Calculated properties

Within r2SCAN+rVV10, NaNbCl6 in P312 is found to have a ρ<sub>calc</sub> of 2.68 g/cc, a decomposition energy (negative if stable) of 20 meV atom⁻¹ and a cohesion energy of 3.68 eV per atom.
Experimentally, PdH (Fm-3m) has a bulk modulus of 187 GPa (polycrystal, X-ray diffraction in a diamond anvil cell). PdH in R3m was studied in DFT (r2SCAN), where its B<sub>0</sub> equals 125 GPa, its shear modulus of elasticity equals 19 GPa and its elastic modulus (E) equals 55 GPa.
Within DFT (r2SCAN), Y<sub>6</sub>TeO<sub>12</sub> in R-3 is found to have an ε<sub>s</sub> of 14.
Within DFT (LDA), Ge<sub>2</sub>Sn in I4<sub>1</sub>/amd is found to have a near-Fermi-level density of states (DOS, window half-width ≈ 0.2 eV) of 0.078 states/eV per atom.
Ti(SO<sub>3</sub>)(SO<sub>4</sub>) in P3 was studied in DD-r2SCANH, where its calculated energy band gap equals 5.0 eV.
Heusler YAu<sub>2</sub>In in Fm-3m was studied in WC, where its near-Fermi-level density of states (DOS, window half-width ≈ 0.2 eV) equals 0.413 states/eV per atom and its average Fermi velocity equals 8.380 10⁵ m/s.
CaRh<sub>2</sub>Ge<sub>2</sub> in I4/mmm was studied in anisotropic Eliashberg theory in PBEsol, where its superconducting transition temperature from anisotropic Eliashberg theory equals 0.0 K.
Experiment gives unstrained PbS (Fm-3m) a band gap of 0.41 eV (powder, diffuse reflectance). galena (PbS) (biaxially strained by -1.5% in the (001) plane) was studied in DFT-PBE, where its calculated energy band gap equals 0.3 eV.